crystal & symmetry & system & functional & remark & result & lab value \\
\hline
HfTiSi & P4/nmm, #129 & +1.6% [110] uniaxial strain & hybrid DFT (HSE06) & - & volume 17.3 Å³ per atom & - \\
VPdIr4 & C2/m, #12 & - & MACE-MPA-0 (machine-learned potential) & - & bulk modulus 311 GPa & - \\
CrNi2Al3 & P4/mmm & -1% biaxial strain in the (001) plane & DFT (r2SCAN) & not the ground state & strain normal to the (001) plane 1.451 % & - \\
C6H18Cl3InO3S3 & P-1, #2 & - & r2SCAN with spin–orbit coupling & - & valence spin splitting 0.00 meV; valence spin splitting coefficient α 0.00 eV Å; conduction spin splitting 0.00 meV; conduction spin splitting coefficient α 0.00 eV Å & - \\
Y6Pt2Zn & Immm, #71 & - & DFT (r2SCAN) & - & interband ε2 (0.5 eV) 59; interband ε2 (0.75 eV) 46; interband ε2 (1 eV) 42; interband ε2 (1.25 eV) 31; interband ε2 (1.5 eV) 24; interband ε2 (2 eV) 17 & - \\
MgHfSiO5 & Cc, #9 & - & DFT-PBEsol & - & bulk modulus 113 GPa & - \\
filled skutterudite CeFe4P12 & Im-3, #204 & - & r2SCAN shifted to the HSE06 gap & - & refractive index at long wavelengths 4.17; electronic permittivity 17.4; refractive index at 589 nm 5.40; onset of direct absorption at 1 per μm 1.51 eV; calculated onset above band gap 0.35 eV; onset of direct absorption at 10 per μm 1.94 eV & electronic permittivity = 32 (filled skutterudite, cubic, single crystal, infrared reflectance with Kramers-Kronig analysis) \\
La2AuGa10 & I4/mmm, #139 & - & DFT (r2SCAN) & - & reflectance (450 nm) 64 %; reflectance (550 nm) 61 %; reflectance (633 nm) 63 %; reflectance (650 nm) 63 % & - \\
Ce2O(AsO4)2 & Cmce & - & DFT (r2SCAN) & - & energy above hull 0.0 meV/atom; cohesive energy 5.44 eV/atom; density 4.35 g/cm³ & - \\
Fe3Ge & Pm-3n, #223 & - & DFT (r2SCAN) & - & density of states within about 0.4 eV of the Fermi level 0.428 states/eV per atom; spin polarisation near the Fermi level -36.11 %; largest spin moment on one atom 2.791 μB; orbital moment of the most magnetic element 0.067 μB & Fe3Ge (Pm-3m): ordered moment = 2.2 μB (for Fe, magnetization and Mossbauer spectroscopy) \\
Ca2PbBr6 & - & Se_Br defect (next to 1 Ca and 2 Pb) in a sheet, substituted fraction x = 1/18 & HSEsol & - & electron affinity 6.33 eV & - \\
Zr4RhCu & Cmmm, #65 & constrained to the Ti4RhCu lattice & MACE-MPA-0 (machine-learned potential) & - & lowest optical phonon at the zone centre (negative if imaginary) 84.45 cm⁻¹ & - \\